| crystal | space group | case | method | remark | result | observed |
|---|---|---|---|---|---|---|
| ScCo6Ge4 | P-6m2, hexagonal | - | DFT (r2SCAN) | - | scandium 3d density of states at the Fermi energy per eV per scandium atom 0.40; cobalt 3d density of states at the Fermi energy per eV per cobalt atom 0.79; germanium 4s density of states at the Fermi energy per eV per germanium atom 0.034; germanium 4p density of states at the Fermi energy per eV per germanium atom 0.19 | - |
| SrNi2TeO6 | R3 | at 600 K | r2SCAN+U | - | 100 × F_cubic/F_harmonic at classical thermal displacements 21; percentage of the inverse lifetime of heat-carrying phonons due to four-phonon collisions 11; percentage contribution of tunneling to thermal conductivity 17 | - |
| Ag7Te3Se | Cm, monoclinic | - | r2SCAN+rVV10 | - | volume 24.1 Å3/atom | - |
| dimolybdenum carbide | Pnnm, orthorhombic | - | DFT (r2SCAN) | - | rms displacement of Mo along the a axis at 298 K 0.055 Å; rms displacement of Mo along the b axis at 298 K 0.057 Å; Mo c-axis RMS displacement at 298 K 0.054 Å; rms displacement of C along the a axis at 298 K 0.067 Å; rms displacement of C along the b axis at 298 K 0.061 Å; C c-axis RMS displacement at 298 K 0.059 Å | - |
| In3Ga4Sn | Pmmn, orthorhombic | - | DFT (r2SCAN) | - | lightness in the CIE L*a*b* color space 94; color coordinate a* 0.00; color parameter b* 0.00; metric chroma C*_ab 1 | - |
| NaSr2PuO6 | P21/c, monoclinic | - | DFT (r2SCAN) | - | mean on-site force constant Φ_ii of Na 65 N/m; mean on-site force constant Φ_ii of Sr 107 N/m; mean on-site force constant Φ_ii of Pu 855 N/m; mean on-site force constant Φ_ii of O 157 N/m | - |
| La3MgAlS7 | P63, hexagonal | S vacancy (V_S), site 6c at 0.1 0.58 0.27, in the growth that favours it most | r2SCAN with HSE06 band edges | - | ΔH_f (E_F = E_VBM + E_g/2) 0.50 eV | - |
| W2OsB2 | Pnnm, orthorhombic | - | DFT (r2SCAN) | - | bulk modulus 365 GPa | - |
| BaIr3Zn2 | P6/mmm, hexagonal | - | DFT (r2SCAN) | - | magnetization M 0.13 μ_B/atom | - |
| ZnGa4Al4 | I4/mmm | - | DFT (r2SCAN) | - | distance between the nearest zinc and gallium atoms 2.80 Å; distance between the nearest gallium and aluminum atoms 2.81 Å | - |
| tetragonal Pt3Al | P4/mbm, tetragonal | - | DFT (r2SCAN) | doubtful: it includes the strain energy of another functional's geometry | ΔE_f -0.74 eV per atom | formation enthalpy -280 kJ/mol (quoted from the de Boer 1988 and Pretorius 1991 compilations) |
| Nb(110)–MgF2(100) interface | - | - | r2SCAN+rVV10 | this method failed a lab check: a work of adhesion's change between two substrates | work of separation 0.67 J m⁻²; work of adhesion (limited to the metal's work of cohesion) 0.67 J m⁻²; contact angle (CA) 137 deg | - |
| Cs2PbI2Br2 | I4/mmm, tetragonal | - | r2SCAN+rVV10 | - | m_h (∥ ab) 0.26 m_e | - |
| Hf2Al2NbN5 | R-3m, rhombohedral | - | DFT (r2SCAN) | - | ΔE_f -1.44 eV per atom | - |
| Ba2CuTeS5 | Cmc21, orthorhombic | - | r2SCAN+rVV10 | - | average QTAIM atomic volume of Ba 25.3 Å3; average QTAIM atomic volume of Cu 14.9 Å3; average QTAIM atomic volume of Te 21.3 Å3; average QTAIM atomic volume of S 28.0 Å3 | - |
| U4Tc7Si6 | Im-3m, cubic | - | DFT (r2SCAN) | - | largest local moment 0.95 μ_B; spontaneous magnetization 0.12 T; unsigned degree of spin polarisation at E_F 20 %; energy of the lowest non-ferromagnetic order relative to the ferromagnetic state 37 meV per magnetic atom | - |